Calculated properties

compound, space group, system, measured, method, remark, result
Mo3S4Se2, Cm, P = 6 GPa, -, HSE12, -, computed smallest direct gap 1.734 eV
Ca2Ti2SnO8, C2/m, -, -, LDA+U, -, computed smallest direct gap 3.411 eV
C2I4O2Pt2, C2/c, biaxially strained by -0.75% in the (001) plane, -, r²SCAN, -, computed smallest direct gap 1.899 eV
Pb4Sn2SeTe5, P3m1, -, -, mBEEF, -, computed smallest direct gap 0.607 eV
Sn4CdSe2Te3, R3m, -, -, M06-HF, -, computed smallest direct gap 4.480 eV
bixbyite indium(III) oxide, Ia-3, "+3% (111) biaxial strain, out-of-plane dimension fixed", unstrained In2O3 (Ia-3): band gap = 2.7 eV, DD-r²SCANH, -, computed smallest direct gap 3.032 eV
Li2MgCdF6, P4/mmm, -, -, rev-vdW-DF2, -, computed smallest direct gap 4.884 eV
rhombohedral silver bismuth selenide, R-3m, -, -, WC, doubtful: the gap is so narrow that the bands may be crossed or inverted, computed smallest direct gap 0.889 eV
Ru4Si3Ge, R3, -2.4% uniaxial strain along [1-100], -, r²SCANh, doubtful, computed smallest direct gap 0.703 eV
CuAu-ordered GaAlAs2, P-4m2, P = 2 GPa, -, GGA-PBEsol, -, computed smallest direct gap 1.154 eV
W2Se3Te, P3m1, -, -, HLE16, -, computed smallest direct gap 0.818 eV
C18H14N2S4, P21/c, biaxially strained by -1% in the (100) plane, -, DD-r²SCANH, -, computed smallest direct gap 4.032 eV
Rb4OBrI, I4mm, in the K4OBrI lattice, -, optB88-vdW, -, computed smallest direct gap 0.588 eV
ScHI2, R3m, strained +3% in shear between [1-100] and [0001], -, HSE03, -, computed smallest direct gap 3.121 eV; hole mass (harmonic mean over directions) 0.853 m_e
gamma-Ba4Ta2O9, P63/m, -, -, GGA-PBEsol, -, computed smallest direct gap 4.145 eV
RbAuF6, R-3, -0.5% biaxial strain in the (0001) plane, -, GGA-PBEsol, -, computed smallest direct gap 2.249 eV
CsLiSnBr4Cl2, C2, biaxially strained by -2% in the (001) plane, -, r²SCAN, -, computed smallest direct gap 2.727 eV
SrMgZn2F8, Cmmm, -, -, TASK, -, computed smallest direct gap 7.662 eV
BaPb2F5I, P4/nmm, -, -, HISS, -, computed smallest direct gap 4.492 eV
InGaAl3P5, Imm2, biaxially strained by -0.5% in the (001) plane, -, HSE, -, computed smallest direct gap 2.314 eV
MgZn2O3, P-3m1, biaxially strained by +1.6% in the (0001) plane, "MgZn2O3 (alloy, P63mc): band gap = 3.99 eV (film, optical transmission)", HLE16, -, computed smallest direct gap 3.033 eV
C3Cl3N3, C2/c, at 4 GPa, -, r²SCAN+D3(BJ), -, computed smallest direct gap 3.957 eV
SnSi3, R3m, biaxially strained by -0.8% in the (0001) plane, -, r²SCAN, -, computed smallest direct gap 0.732 eV
NaCuF2, R-3m, -, -, evGW0@r²SCAN, -, computed smallest direct gap 5.496 eV